Calculated properties

* CaCuAs (space group P63/mmc): r2SCAN √⟨u_c²⟩ of Ca at 298 K 0.090 Å, u_rms of Ca perpendicular to c at 298 K 0.095 Å, √⟨u_c²⟩ of Cu at 298 K 0.111 Å, u_rms of Cu perpendicular to c at 298 K 0.088 Å, √⟨u_c²⟩ of As at 298 K 0.104 Å, u_rms of As perpendicular to c at 298 K 0.076 Å
* C5H7ClN2O3S (space group P2_1/c): r²SCAN+rVV10 magnitude of e²qQ/h at the Cl site 70.6 MHz, highest NQR transition frequency for Cl 35.5 MHz
* Tl2CuCdCl5 (space group Cmc21): r²SCAN+rVV10 E_form -1.16 eV/atom
* alpha-tungsten(VI) oxide (space group P4/ncc), +3.6% uniaxial strain along [100], other dimensions held: B3LYP theoretical smallest direct gap 1.960 eV [experiment: unstrained WO3 (P21/c): smallest direct gap = 3.5 eV (direct optical gap, photoelectrochemical)]
* alpha-aluminum oxide, C-C pair (CAl–CAl): HSE06 (remark: the host may rearrange around C_Al–C_Al(0); C_Al–C_Al(0) may not be converged) pair binding energy (C_Al^0 + C_Al^0 → (C_Al–C_Al)^0, isolated defects minus complex) 5.34 eV
* U2KSe6 (space group C2/m): r²SCAN+rVV10 E_form -1.37 eV/atom
* Ni2Ge/Ge (111): r2SCAN interfacial energy γ 0.427 J/m2
* PuAgCsSe3 (space group Cmcm): r²SCAN+rVV10 shifted to the HSE06 gap refractive index n along [100] at λ = 589 nm 2.63, index of refraction along b at a wavelength of 589 nm 2.50, refractive index nc at 589 nm 1.90
* stannite CZGS (space group I-42m), Cu and Zn on each other's sites, charge: 0: r2SCAN antisite pair formation energy (nearby sites) 0.20 eV
* potassium tetrabromoplatinate (K2PtBr4) (space group P4/mmm): r²SCAN+rVV10 atomic volume 32.5 Å^3/atom
* Zr3Si (space group P4_2/n): r2SCAN G-modulus 58.7 GPa, Young's modulus of elasticity 151 GPa, Poisson coefficient 0.28, crystal density 6.06 g/cm³, bulk modulus of elasticity 117 GPa, AU 0.08
* monoclinic gallium(III) oxide, Fe-Sn pair (FeGa–SnGa): PBE0 donor level (+1/0) above Ev 3.74 eV
* Tb2RhSi3 (space group P63/mmc): r2SCAN single-crystal elastic constant C11 268 GPa, single-crystal elastic constant C12 88.6 GPa, single-crystal elastic constant C13 51.3 GPa, single-crystal elastic constant C33 153 GPa, single-crystal elastic constant C44 67.6 GPa
* CuPd3Ca2Ge4 (space group P-4m2): r2SCAN PDOS(EF) of calcium 3d orbitals per eV per atom of Ca 0.37, PDOS(EF) of palladium 4d orbitals per eV per atom of Pd 0.27, PDOS(EF) of copper 3d orbitals per eV per atom of Cu 0.16, PDOS(EF) of germanium 4s orbitals per eV per atom of Ge 0.060, PDOS(EF) of germanium 4p orbitals per eV per atom of Ge 0.53
* potassium tin tribromide (KSnBr3) (space group Cmcm): r²SCAN+rVV10 hole mass parallel to the c-axis 0.38 m₀, hole effective mass along [100] 0.85 m₀, hole effective mass along b 0.87 m₀
* Rh7Ru5 (space group Cmmm): r2SCAN shortest Ru–Rh distance 2.62 Å, shortest Rh–Rh bond length 2.64 Å
* ordered RhAsTe0.75S0.25 (space group Cm), on the lattice of Rh4As4Se3S: PBEsol wavenumber of the lowest-lying optical phonon at the Brillouin zone centre (negative if imaginary) 106.7 cm-1
* copper antimony diselenide (CuSbSe2) (space group Pm): r²SCAN+rVV10 electronic density of states at the Fermi level N(EF) 0.025 per eV per atom
* emplectite (CuBiS2), Ho-for-Bi substitution (HoBi), in the growth that favours it most: r²SCAN+rVV10 with HSE06 band edges ΔEf(q = 0) with the Fermi energy at the VBM 0.93 eV
* DyEr2In3Te6 (space group C2/m): r²SCAN+rVV10 (remark: 4f levels left out) theoretical E_gap 0.00 eV
* Al3NiRu2 (space group P-3m1), at 5 GPa: r2SCAN (V − V0)/V0 -2.271 %
* Mo5B3 (space group I4/mcm): r2SCAN average QTAIM atomic volume of Mo 13.2 Å3, average QTAIM atomic volume of B 9.4 Å3
* samaria (Sm2O3) (space group P-3m1): r2SCAN G-modulus 50 GPa, Young's modulus of elasticity 135 GPa [experiment: Sm2O3 (C2/m): shear modulus = 54.8 GPa (polycrystal, room-temperature moduli extrapolated linearly to zero porosity), Young's modulus = 150 GPa (polycrystal, fit of published measurements to zero porosity and 0 degC)]
* Cu3Au-type SnNi3, Ca-for-Ni substitution (CaNi), 16.7% Ca: TM average DOS within approximately ±0.4 eV of the Fermi level 0.793 states/eV per atom
* CrMnRh4Ga2 (space group P4/mmm): r2SCAN net spin moment 0.00 μB per atom
* monoclinic MgB12C2, electrons: HSE06 + SOC absolute Seebeck coefficient S(T = 600 K) at doping level N = 1e+18 cm⁻³ -527 uV/K, absolute Seebeck coefficient S(T = 600 K) at doping level N = 1e+19 cm⁻³ -336 uV/K, absolute Seebeck coefficient S(T = 600 K) at doping level N = 1e+20 cm⁻³ -190 uV/K, absolute Seebeck coefficient S(T = 600 K) at doping level N = 1e+21 cm⁻³ -86 uV/K
* PZO (PbZrO3) (space group R3c): r2SCAN atomic volume 14.6 Å^3/atom [experiment: PbZrO3 (Pbam): volume = 14.27 Å³/atom (100 K, diffraction)]
* amorphous Mo0.62B0.38 alloy: r2SCAN (remark: a learned potential made the glass; this method failed its lab check) total thermal conductivity at 600 K 10.9 W/mK
* IrRuCaC2 (space group I-4m2): r2SCAN single-crystal elastic constant C11 293 GPa, single-crystal elastic constant C12 179 GPa, single-crystal elastic constant C13 50.3 GPa, single-crystal elastic constant C33 149 GPa, single-crystal elastic constant C44 10.6 GPa, single-crystal elastic constant C66 189 GPa
* In3ZnSc2 (space group Fmmm): r2SCAN (remark: metallic, and in good metals electrons carry most of the heat) ratio of bulk to shear moduli (K/G) 1.66, vl 4.57 km s⁻¹, transverse elastic wave velocity vt 2.64 km s⁻¹, mean sound velocity vm 2.93 km s⁻¹, Debye temperature (ΘD) 315 K, minimum phonon thermal conductivity 0.71 W/mK
* Fe6NbGe6 (space group P6/mmm): r2SCAN incompressibility 148 GPa
* InPbSnI7 (space group Cm): PET-OMAD-S (machine-learned potential) Hill-averaged shear modulus GH 7.75 GPa, Hill-averaged Young's modulus 19.65 GPa, ν (Hill average) 0.267, longitudinal wave velocity of the polycrystalline aggregate 2.032 km s⁻¹, transverse acoustic velocity vT in polycrystalline form 1.145 km s⁻¹, θD^el 113.5 K